Computed values

When Sn substituting for Al (Sn(Al)) in TaFe₂Al (#123) (1 in 8) is calculated with DFT-r2SCAN, the computed gap between filled and empty levels is 0.000 eV.
When CoNiIr2 (C2/m) is calculated with DFT-r2SCAN, the field gradient Vzz (Co) is -4.81 ×10²¹ V/m², the field gradient's asymmetry (Co) is 0.66, the quadrupole coupling size (Co) is 48.8 MHz, the highest NQR line (Co) is 9.98 MHz and the field gradient Vzz (Ni) is -1.49 ×10²¹ V/m².
When Ca₃Au₄In₄ (#71) is calculated with DFT-r2SCAN, the nearest neighbours (Au–In) is 2.75 Å and the nearest neighbours (Ca–Au) is 3.22 Å.
When Eu₂Nb₂O₇ (#12) is calculated with DFT-r2SCAN, the energy above hull is 77 meV/atom, the cohesive energy is 6.49 eV/atom and the density is 5.26 g/cm³.
As measured, K2PbCu(NO2)6 (Fm-3) has a volume of 13.81 Å³/atom (diffraction). When potassium lead hexanitrocuprate(II) (#69) is calculated with DFT-r2SCAN, the volume is 13.7 Å³/atom.
When LaMnCuGe₂ (#119) is calculated with DFT-r2SCAN, the interband ε2 (3 eV) is 14 and the interband ε2 (5 eV) is 10.
In experiments on CuAlCl4 (P-42c), the optical gap is 4.3 eV (powder, diffuse reflectance edge). When CuAlCl4 (Pna21) is calculated with r²SCAN with spin–orbit coupling, the r2SCAN gap with the coupling is 3.16 eV.
When TaTiW2 (P4/mmm) (1 + 1 superlattice) is calculated with WC, the formation energy is -0.02 eV/atom.
When BaTmPuO₆ (#163) is calculated with DFT-r2SCAN, the sizes of spin moments without 4f moments (with spin-orbit coupling, Pu) is 1.08 μB and the net spin moment without 4f moments (with spin-orbit coupling) is 0.95 μB per formula unit.
We ran DFT-r2SCAN on Sc4Pd4Pt5 (I4/m) and found that its nearest neighbours (Sc–Pd) is 2.71 Å and its nearest neighbours (Sc–Pt) is 2.72 Å.
We ran r²SCAN+U+rVV10 on Ni(OH)F (#160) and found that its hole mass (in the ab plane) is 2.0 m_e.
When K₂ScNpSe₄ (#10) is calculated with r²SCAN+rVV10, the magnetic moment is 0.50 μB/atom.